Calculated properties

Within PBEsol+DMFT, a (100) slab of nickel disulfide (NiS2) (Pnnm) (slab thickness = 18.1 Å) is found to have an electronic heat capacity coefficient γ of 9.420 mJ/(mol K²).

Within PBEsol+DMFT, HfSe₂Te₆V₂Zr (Pm) is found to have an electronic heat capacity coefficient γ of 75.77 mJ/(mol K²).

Within PBEsol+DMFT, RuSiY₂ (Amm2) is found to have an electronic heat capacity coefficient γ of 5.796 mJ/(mol K²).

Within PBEsol+DMFT, a (0001)-cut slab of CoRu₄ (approximately 11 Å thick, {111} in cubic notation) is found to have an electronic heat capacity coefficient γ of 27.260 mJ/(mol K²).

The (100) surface of NaNiO2 (Pmmn) (8.4 Å film) was studied in PBEsol+DMFT, where its electronic heat capacity coefficient γ equals 21.736 mJ/(mol K²).

Within PBEsol+DMFT, Ni₂Pd₇ (Fmmm) is found to have an electronic heat capacity coefficient γ of 54.342 mJ/(mol K²).

Within PBEsol+DMFT, Se₆Ti₂W (P-6m2) is found to have an electronic heat capacity coefficient γ of 3.618 mJ/(mol K²).

Cu₂STe (I-42d) was studied in PBEsol+DMFT, where its electronic heat capacity coefficient γ equals 5.728 mJ/(mol K²).

Within PBEsol+DMFT, Hf3Ti3CoSeS (P-6) (-1.6% biaxial strain in the (0001) plane) is found to have an electronic heat capacity coefficient γ of 15.687 mJ/(mol K²).

Within PBEsol+DMFT, L12 Pd₃V (under biaxial strain of +1.6% in the (111) plane) (remark: not the ground state) is found to have an electronic heat capacity coefficient γ of 76.64 mJ/(mol K²).

B₄CrV (Pmma) (in the unit cell of VWB₄) was studied in PBEsol+DMFT, where its electronic heat capacity coefficient γ equals 33.810 mJ/(mol K²).

N₄VZr₄ (I4/m) was studied in PBEsol+DMFT, where its electronic heat capacity coefficient γ equals 13.986 mJ/(mol K²).

Within PBEsol+DMFT, AlCr₄Mn (F-43m) (in the unit cell of WCr₄Al) is found to have an electronic heat capacity coefficient γ of 59.238 mJ/(mol K²).

SiTaV (P4/nmm) was studied in PBEsol+DMFT, where its electronic heat capacity coefficient γ equals 3.921 mJ/(mol K²).

Within PBEsol+DMFT, RhV (Cmmm) (under biaxial strain of +1.5% in the (100) plane) is found to have an electronic heat capacity coefficient γ of 5.820 mJ/(mol K²).

AuNi2VS4 (P-42m) (on the lattice of AgNi2VS4) was studied in PBEsol+DMFT, where its electronic heat capacity coefficient γ equals 65.424 mJ/(mol K²).

Within PBEsol+DMFT, a (110) slab of AlCo₄Ga₃ (P4/mmm) (slab thickness = 4.0 Å) is found to have an electronic heat capacity coefficient γ of 91.20 mJ/(mol K²).

Within PBEsol+DMFT, C₃Fe₄O (R-3m) is found to have an electronic heat capacity coefficient γ of 72.912 mJ/(mol K²).

Within PBEsol+DMFT, Co₂La₂NiPt (Pmma) (periodic 1/1 multilayer) is found to have an electronic heat capacity coefficient γ of 28.170 mJ/(mol K²).

GeNi₅ (Cmmm) was studied in PBEsol+DMFT, where its electronic heat capacity coefficient γ equals 31.818 mJ/(mol K²).

Within PBEsol+DMFT, NbSn₄Ta (I422) is found to have an electronic heat capacity coefficient γ of 9.006 mJ/(mol K²).

Within PBEsol+DMFT, MoN₄W₃ (Fdd2) is found to have an electronic heat capacity coefficient γ of 9.880 mJ/(mol K²).

FeIr₃Nb₂ (Cmmm) was studied in PBEsol+DMFT, where its electronic heat capacity coefficient γ equals 11.766 mJ/(mol K²).

Al₃GaMn (Imma) (under biaxial strain of -0.75% in the (001) plane) was studied in PBEsol+DMFT, where its electronic heat capacity coefficient γ equals 11.670 mJ/(mol K²).

Within PBEsol+DMFT, GaIr₂V (Fm-3m) is found to have an electronic heat capacity coefficient γ of 45.20 mJ/(mol K²).

Within PBEsol+DMFT, V2W3CN4 (P3m1) is found to have an electronic heat capacity coefficient γ of 10.88 mJ/(mol K²).

Within PBEsol+DMFT, P₄TaVW₂ (P-6m2) is found to have an electronic heat capacity coefficient γ of 11.008 mJ/(mol K²).

Within PBEsol+DMFT, pyrochlore Mo₂O₇Y₂ (at p = 5 GPa) is found to have an electronic heat capacity coefficient γ of 109.63 mJ/(mol K²).

Within PBEsol+DMFT, Ta2Cr (I4/mmm) is found to have an electronic heat capacity coefficient γ of 9.681 mJ/(mol K²).

Measurements on MoP (P-6m2) find a Sommerfeld coefficient of 2.38 mJ/(mol K²) (from the heat capacity, on a single crystal). hexagonal molybdenum phosphide (MoP) (under biaxial strain of -2% in the (11-20) plane) was studied in PBEsol+DMFT, where its electronic heat capacity coefficient γ equals 2.040 mJ/(mol K²).

CoNi3 (P-6m2) (+0.5% biaxial strain in the (0001) plane) was studied in PBEsol+DMFT, where its electronic heat capacity coefficient γ equals 72.88 mJ/(mol K²).

Within PBEsol+DMFT, La₅Nb₂O₁₂ (C2/m) (uniaxial strain ∥ [100]: +0.75%) is found to have an electronic heat capacity coefficient γ of 6.74 mJ/(mol K²).